Formula & Space group & System & Functional & Remark & Result & observed \\
\hline
BaPtCuGe$_2$ & I-4m2 & - & PBEsol & - & N(E) within ~0.2 eV of E$_F$ 0.577 states/eV per atom & - \\
AmCl3 & P63/m & - & MS0 & doubtful & N(E) within ~0.2 eV of E$_F$ 1.719 states/eV per atom; near-E$_F$ spin polarization 100 % & - \\
NbPtNi$_2$Al$_4$ & R3m & - & r2SCAN & - & N(E) within ~0.2 eV of E$_F$ 0.423 states/eV per atom & - \\
ZrNbV4 & F-43m & on the lattice of TaNbV4 & r2SCAN & - & N(E) within ~0.2 eV of E$_F$ 1.611 states/eV per atom; Drude plasma energy ħω_p averaged over directions 3.841 eV; product of resistivity and electron mean free path, averaged over directions 8.299 10⁻¹⁶ Ω m² & - \\
Mg$_2$Cu$_3$S$_4$Te & R3m & - & rVV10 & - & N(E) within ~0.2 eV of E$_F$ 0.663 states/eV per atom & - \\
ScO$_2$ & P-1 & uniaxial [001] strain of +1% & PBEsol & - & N(E) within ~0.2 eV of E$_F$ 0.310 states/eV per atom; E$_{strained}$ − E$_{unstrained}$ 0.442 meV/atom; uniaxial stress (tension positive) 1.327 GPa & - \\
V$_2$Pb & I4/mmm & - & PBEsol & - & N(E) within ~0.2 eV of E$_F$ 0.679 states/eV per atom; mean magnitude of the group velocity on the Fermi surface 2.993 10⁵ m/s & - \\
IrRhZn$_4$Si$_2$(11-20) surface & P-6m2 & thickness t = 6.0 Å & HISS & doubtful & N(E) within ~0.2 eV of E$_F$ 0.335 states/eV per atom & - \\
TaHf$_2$W$_3$ & P4/mmm & using the TaNb$_2$W$_3$ cell parameters & LDA & - & N(E) within ~0.2 eV of E$_F$ 1.160 states/eV per atom & - \\
LaIrPdSb$_2$ & P4/nmm & uniaxial [001] strain of -1.5% & r2SCAN & - & N(E) within ~0.2 eV of E$_F$ 0.393 states/eV per atom; E$_{strained}$ − E$_{unstrained}$ 1.838 meV/atom; uniaxial stress (tension positive) -1.325 GPa & - \\
Zr5Ru4Co & P4/mmm & at 12 GPa & r2SCAN & doubtful & N(E) within ~0.2 eV of E$_F$ 0.387 states/eV per atom & - \\
ScAl2 & P6/mmm & - & SCAN & - & N(E) within ~0.2 eV of E$_F$ 0.361 states/eV per atom; mean magnitude of the group velocity on the Fermi surface 5.938 10⁵ m/s & - \\
Nb & - & uniaxial [001] strain of +0.75% & vdW-DF2 & - & N(E) within ~0.2 eV of E$_F$ 1.722 states/eV per atom; mean magnitude of the group velocity on the Fermi surface 5.017 10⁵ m/s; Drude plasma energy ħω_p averaged over directions 8.587 eV; intraband plasma energy for polarisation parallel to the basal plane 8.615 eV; Drude plasma frequency for light polarized along c 8.530 eV; product of resistivity and electron mean free path, averaged over directions 4.117 10⁻¹⁶ Ω m² & unstrained Nb (Im-3m): plasma energy 7.21 eV (from infrared Drude fit, optical), plasma energy 7.91 eV (from infrared Drude fit, optical), product of resistivity and mean free path 3.72 10⁻¹⁶ Ω m² (the material constant of Mayadas et al.) \\
CaAuZn$_3$(110) surface & Cmcm & thickness t = 15.3 Å & HSE06 & - & N(E) within ~0.2 eV of E$_F$ 0.397 states/eV per atom & - \\
monoclinic Br4Cl2RuTl2 & C2/m & - & TM & - & N(E) within ~0.2 eV of E$_F$ 0.366 states/eV per atom; near-E$_F$ spin polarization -97.30 %; maximum local spin moment 1.394 μ_B & - \\
Ca6IrAg5 & Cmmm & (010) surface, 7.6 Å film & r2SCAN & doubtful & N(E) within ~0.2 eV of E$_F$ 0.527 states/eV per atom & - \\